Computed values

Task: estimate the r2SCAN+rVV10 shifted to the HSE06 gap result for AgHBr (space group Fmmm).
Answer: index of refraction along a at a wavelength of 589 nm 1.99, refractive index n along [010] at λ = 589 nm 1.96 and nc(589 nm) 2.04

Task: estimate the r2SCAN shifted to the HSE06 gap + SOC result for BeTe (beryllium telluride) (space group R-3m).
Answer: ordinary-ray index of refraction at a wavelength of 589 nm 2.75 and nc(589 nm) 2.68
Experimentally, BeTe (F-43m) has a refractive index of 2.65 (at 589 nm).

Task: estimate the r2SCAN+U result for Cd3MnO4 (space group Pmn21) (remark: the magnetic order is undecided).
Answer: maximum atomic magnetic moment μ_max 4.03 Bohr magnetons, Js 0.00 T, Fermi-level spin polarization magnitude 0.00 % and min(E_non-FM) − EFM -3 meV per magnetic atom

Q: What does HSE06 give for migration of the Li_Zn–V_Zn pair in ZnO (zinc oxide) (wurtzite, charge state -3) (remark: The guest and the vacancy have formal charges of one sign, so they may repel, and be kept together only by the definition; this method missed its lab check)?
A: The migration barrier in the (0 0 1) plane is 1.10 eV.

Q: What does DSH give for MgZnO2 (space group I41/amd) (-2.25% biaxial strain in the (001) plane, other dimensions held)?
A: The calculated minimum vertical band gap is 6.222 eV.
In the lab, MgZnO2 (alloy, P63mc) shows a band gap of 4.5 eV (film).

Q: What does PBEsol give for InGa3Sb4 (space group Pmm2)?
A: The bulk elastic modulus is 49 GPa.

Q: What does HSE06+BSE give for Y2O2Te (yttrium oxytelluride) (space group I4/mmm) (-0.8% biaxial strain in the (110) plane)?
A: The ground-state direct-exciton binding energy is 0.408 eV, the excitation energy of the lowest-lying bright excitonic state is 2.667 eV and the 589 nm refractive index with excitonic contributions included is 2.984.

Q: What does HSE06 give for LiCuI2 (space group I-42d)?
A: The calculated bandgap energy is 3.79 eV.

Task: estimate the r2SCAN+rVV10 with HSE06 band edges result for Sr on Ag's site in Ag2CdSiTeSe3 (space group Cm) (in the growth that favours it most).
Answer: E_form (EF at midgap) 1.34 eV

Q: What does OFR2 give for L10 AuCu (space group P4/mmm)?
A: The calculated bandgap energy is 0.00 eV.

Task: estimate the r²SCAN result for Pd5AuBi (space group P4/mmm).
Answer: interband ε2 at 0.5 eV 80, interband ε2 at 0.75 eV 34, interband ε2 at 1 eV 33, interband ε2 at 1.25 eV 25, interband ε2 at 1.5 eV 26 and interband ε2 at 2 eV 16

Q: What does r2SCAN+U give for Ga2Cr4O9 (space group P-3c1)?
A: The elastic shear modulus is 118 GPa, the tensile modulus is 304 GPa, the Poisson ratio (ν) is 0.28, the crystallographic density Dx is 5.60 g cm⁻³, the bulk modulus B is 235 GPa and the elastic anisotropy (universal index) is 0.04.

Q: What does r2SCAN+rVV10 give for tetragonal Ni3P(100) grown on cubic InP(110)?
A: The shortest film–substrate distance is 2.15 Å and the interface dipole barrier is 0.19 eV.

Q: What does r²SCAN give for Sc4Si2C (space group C2/m)?
A: The electronic density of states at the Fermi level N(EF) is 0.42 per eV per atom.

Task: estimate the r²SCAN result for RbAgO (space group I4/mmm).
Answer: in-plane (ab) electron effective mass 0.44 m0 and electron m* (∥ c) 4.6 m0

Task: estimate the r2SCAN+U result for La2CoHfO6 (space group P21/c).
Answer: mean La on-site force constant 180 N/m, mean Co on-site force constant 156 N/m, mean Hf on-site force constant 394 N/m and mean O on-site force constant 159 N/m